Computed values

| Formula | Space group | Case | Method | Result | experiment |
|---|---|---|---|---|---|
| Y3AlO6 | Cmc21 | interstitial Y | r2SCAN with HSE06 band edges | zero phonon line (hole capture at charge +2) 4.37 eV; relaxation energy (hole capture at charge +2) 0.88 eV; mean phonon energy (hole capture at charge +2) 61 meV; lower bound on the Huang Rhys factor (hole capture at charge +2) 14.5; classical barrier to nonradiative capture (hole capture at charge +2) 3.43 eV; emission peak if radiative (hole capture at charge +2) 3.48 eV | - |
| orthorhombic LaYSe3 | Pmmn | - | r2SCAN+rVV10 | electrons per atom (filled shells, La 5d) 1.7; electrons per atom (filled shells, La 4f) 0.2; band centre from the valence band top (filled shells, La 4f) -1.52 eV; electrons per atom (filled shells, Y 4d) 1.8; electrons per atom (filled shells, Se 4p) 4.7; band centre from the valence band top (filled shells, Se 4p) -2.25 eV | - |
| 4H-carborundum | P63mc | Sn_C defect, Wyck. 2b, frac. coords. 1/3 2/3 0.44 | r2SCAN with HSE06 band edges | transition level above valence band (+3/+2) 0.28 eV; transition level below conduction band (+3/+2) 2.86 eV; transition level above valence band (+2/+1) 0.58 eV; transition level below conduction band (+2/+1) 2.56 eV; transition level above valence band (+1/0) 1.11 eV; transition level below conduction band (+1/0) 2.03 eV | - |
| SrSb2F12 | P-1 | interstitial F | r2SCAN+rVV10 with HSE06 band edges | zero phonon line (electron capture at charge 0) 3.16 eV; relaxation energy (electron capture at charge 0) 2.29 eV; mean phonon energy (electron capture at charge 0) 57 meV; lower bound on the Huang Rhys factor (electron capture at charge 0) 39.9; classical barrier to nonradiative capture (electron capture at charge 0) 0.08 eV | - |
| hexagonal MgSiB4 | P6/mmm | - | r2SCAN+D3(BJ) | calculated band gap 0.00 eV | - |
| orthorhombic La2CuSbS5 | Ima2 | - | r2SCAN | shear modulus 36.1 GPa; Young's modulus 91.4 GPa; Poisson ratio 0.27; density 5.31 g/cm³; hydrostatic bulk modulus 64.5 GPa; universal anisotropy index 0.23 | - |
| Sb4TeSe3Cl4 | P3m1 | -2.4% biaxial strain in the (0001) plane | BEEF-vdW | volume 31.4 Å³/atom | - |
| TlEuS2 | R-3m | neutral Tl vacancy, Tl-rich | r2SCAN+rVV10 | defect formation energy 2.00 eV | - |
| rhombohedral BTe | R-3m | conduction-band electrons | r2SCAN+SOC | Seebeck coefficient at 900 K (doping 1e+18 per cm³) -734 μV/K; Seebeck coefficient at 900 K (doping 1e+19 per cm³) -536 μV/K; Seebeck coefficient at 900 K (doping 1e+20 per cm³) -342 μV/K; Seebeck coefficient at 900 K (doping 1e+21 per cm³) -165 μV/K | - |
| CaO3 | Aea2 | - | r2SCAN | volume 12.1 Å³/atom | - |
| monoclinic Na2MgGeO4 | Pc | - | r2SCAN | electron Frohlich coupling 1.90; electron polaron binding 128 meV; electron polaron mass 0.59 m_e; hole Frohlich coupling 7.54; mean longitudinal polar phonon 66 meV | - |
| orthorhombic Sr2ZnGa3 | Fmmm | - | r2SCAN | permittivity at 633 nm (ε1) -8.7; permittivity at 633 nm (ε2) 9.3 | - |
| orthorhombic ordered CaIn0.25Ga0.75 | Pmm2 | - | r2SCAN | shear modulus 26.7 GPa; Young's modulus 64.9 GPa; Poisson ratio 0.21; density 3.74 g/cm³; hydrostatic bulk modulus 35.3 GPa; universal anisotropy index 1.5 | - |
| triclinic Ti4Ta2Nb2W | P-1 | - | r2SCAN | resistivity times mean free path along worst axis 10.4 ×10⁻¹⁶ Ω m² | - |
| trigonal Ca3Au2Sb | P-3m1 | - | r2SCAN | plasma frequency 2.64 eV; rms Fermi velocity 5.15 ×10⁵ m/s; resistivity times mean free path 40.2 ×10⁻¹⁶ Ω m²; lowest plasma frequency 1.96 eV; highest plasma frequency 2.92 eV; resistivity times mean free path along best axis 33.3 ×10⁻¹⁶ Ω m² | - |
| orthorhombic Ag2GeS3 | Imm2 | - | HSE06 | calculated band gap 0.80 eV | Ag2GeS3 (Cmc21): optical gap = 2.04 eV (extrapolated as for an indirect gap, at an unstated temperature, by diffuse reflectance, on a polycrystalline sample) |
| AuTaTe5 | Cmcm | (041) surface, ending in Te (out of AuTe2) over Te (out of TaTe), Te, Au, Te, Te, Ta (out of TaTe) and AuTe2 | r2SCAN+rVV10 | work function 4.77 eV | - |
| ScAu2Zn | Fm-3m | - | PBEsol | density of states within about 0.2 eV of the Fermi level 0.485 states/eV per atom; mean Fermi velocity 7.249 10⁵ m/s; shear modulus (Hill average) 23.93 GPa; Young's modulus (Hill average) 67.55 GPa; elastic constant C11 141.8 GPa; elastic constant C12 119.6 GPa | - |
| tetragonal molybdenum monoarsenide | P4/nmm | in the unit cell of MoSi | r2SCAN | lowest optical phonon at the zone centre (negative if imaginary) 167.0 cm⁻¹; resistivity from phonons at 300 K (in the basal plane) 10.09 μΩ cm; resistivity from phonons at 300 K (along c) 14.68 μΩ cm; electron-phonon coupling constant λ 0.399; electrons' mean free path at 300 K 8.383 nm | - |
| wurtzite aluminium nitride | - | - | HSE06 | calculated least direct gap 5.63 eV | band gap = 6.02 eV (wurtzite, 298 K) |
| monoclinic MgAg3Al | P21/c | - | r2SCAN | resistivity times mean free path along worst axis 15.5 ×10⁻¹⁶ Ω m² | - |
| monoclinic YPd3Si2 | C2/m | - | r2SCAN | states at the Fermi level 0.43 per eV per atom | - |
| tetragonal SrMg2PtCd | I4mm | - | vdW-DF3-opt2 | density of states within about 0.2 eV of the Fermi level 0.507 states/eV per atom | - |
| monoclinic HfAu6Zn | C2/m | - | r2SCAN | interband ε2 (3 eV) 15; interband ε2 (5 eV) 6.9 | - |
| triclinic Sr3SnN | P-1 | - | r2SCAN+rVV10 | mean Bader basin volume (Sr) 22.4 Å³; mean Bader basin volume (Sn) 57.4 Å³; mean Bader basin volume (N) 24.0 Å³ | - |
| monoclinic Li4GaIrO6 | C2 | - | HSE06 | sizes of the largest moments within atomic spheres (Ir) 0.92 μB; sizes of the largest moments within atomic spheres (O) 0.17 μB | - |
| LaPtAlGe2 | I4mm | - | r2SCAN | volume 20.2 Å³/atom | - |
| Li2BaSi | Pmmn | - | HSE06+SOC | undoped Seebeck coefficient (300 K) 22 μV/K; undoped Seebeck coefficient (600 K) 20 μV/K; undoped Seebeck coefficient (900 K) 15 μV/K | - |
| monoclinic CuCoCl3 | C2/m | - | r2SCAN+U+rVV10 | electron mass (along b) 7.8 m_e; electron mass (at 10° from [10−1]) 9.9 m_e; electron mass (at 20° from the normal to the ab plane) 30 m_e | - |
| tetragonal Sc2Pt2Bi | P4/mbm | - | r2SCAN | mean Bader charge (Sc) 1.66 e; mean Bader charge (Pt) -1.55 e; mean Bader charge (Bi) -0.22 e | - |
| orthorhombic CaBi2O5 | Cmcm | - | r2SCAN | volume 17.0 Å³/atom | - |
| monoclinic molybdic oxide | Pc | - | r2SCAN and r2SCAN+rVV10 | static permittivity 31.9 | MoO3 (phase not stated): static permittivity = 12 (77 K, at 10 kHz) |